Simulation summary

We ran r2SCAN shifted to the HSE06 gap on monoclinic lithium difluorophosphate in C2/c, monoclinic and found that its n_∞ is 1.38, its high-frequency dielectric constant is 1.90, its refractive index n (λ = 589 nm) is 1.38, its Δn(λ → ∞) is 0.014, its birefringence value (Δn) at λ = 589 nm is 0.014 and its ν_d is 94.

We ran DD-RSH-CAM on O on C's site in Al4CO4 in Cmc21 (remark: further charges may be stable) and found that its ε(2+/0) − E_v is 3.99 eV, its E_c − ε(2+/0) is 2.73 eV, its ε(0/1−) − E_v is 6.03 eV and its E_c − ε(0/1−) is 0.69 eV.

When C11H8Cl2N2OS in P-1 is calculated with r2SCAN+rVV10, the formation energy per atom is -0.12 eV atom⁻¹.

We ran r2SCAN on monoclinic YPd₂F₈ in C2/m, monoclinic and found that its elastic stiffness C46 is 2.5 GPa.

When Lu2NiZn in Amm2 is calculated with MS-B86bl, the DOS within ~0.2 eV of E_F is 0.765 states/eV per atom and the average Fermi velocity is 3.437 10⁵ m/s.

We ran MACE-MPA-0 (machine-learned potential) on orthorhombic Sc₄GeTe₃ in Cmmm, orthorhombic (P2/m-ordered) and found that its volume per atom is 24.7 Å³ per atom.

We ran r2SCAN on cubic VWMoRu in F4̄3m, cubic and found that its lattice parameter a is 6.165 angstrom, its theoretical density is 12.24 g/cc and its average nearest-neighbor distance is 2.670 angstrom.

When Ba2LaIrO6 in R-3 is calculated with r2SCAN, the D(E_F) is 0.28 per eV per atom.

We ran PBEsol on orthorhombic Al₂SiO₅ in Pnnm, orthorhombic and found that its volume per atom is 10.8 Å³ per atom. In experiments on it, the volume is 10.69 Å³/atom (diffraction).

When trigonal MgPb₃S₄ in P3m1, trigonal is calculated with PBEsol (remark: without LO-TO splitting), the highest phonon wavenumber at q = 0 (without LO–TO splitting) is 329 1/cm.

We ran HSE06 on tetragonal C₁₄H₁₂O₈Zn₂ in I4₁/a, tetragonal and found that its calculated smallest direct gap is 6.12 eV and its calculated E_g (with SOC) is 6.06 eV.

We ran HSE06 on the Hf–S complex (HfAl–SN) in aluminum nitride and found that its binding energy of the complex (E_F at the VBM, > 0 is attractive) is -0.77 eV, its binding energy of the complex (E_F at midgap, > 0 is attractive) is -0.77 eV, its binding energy of the complex (E_F at the CBM, > 0 is attractive) is 0.90 eV and its binding energy of the complex (neutral defects, > 0 is attractive) is 1.05 eV.

When orthorhombic Ca₂Pt₅Ge₃ in Ibam, orthorhombic is calculated with r2SCAN, the width of the photon-energy range with hyperbolic dispersion is 0.00 eV and the average interband dielectric loss factor ε″ over the 800–2500 nm band is 41.

We ran r2SCAN on Fe5C2 in C2/c and found that its saturation magnetic polarisation J_s is 2.01 T and its spin polarisation P(E_F) is -38 %.

When Au3Bi2Sb in Cmcm is calculated with r2SCAN+rVV10, the D(E_F) is 0.43 per eV per atom.

We ran r2SCAN+rVV10 shifted to the HSE06 gap on monoclinic ZrTe₂Br₅ in C2/m, monoclinic and found that its calculated blueshift of the absorption onset from the bandgap is 0.16 eV, its absorption threshold for vertical transitions at α = 10 μm⁻¹ is 1.64 eV, its α_dir(589 nm) is 11 per μm and its ideal PCE at 0.5 μm absorber thickness (direct transitions only) is 27.1 %.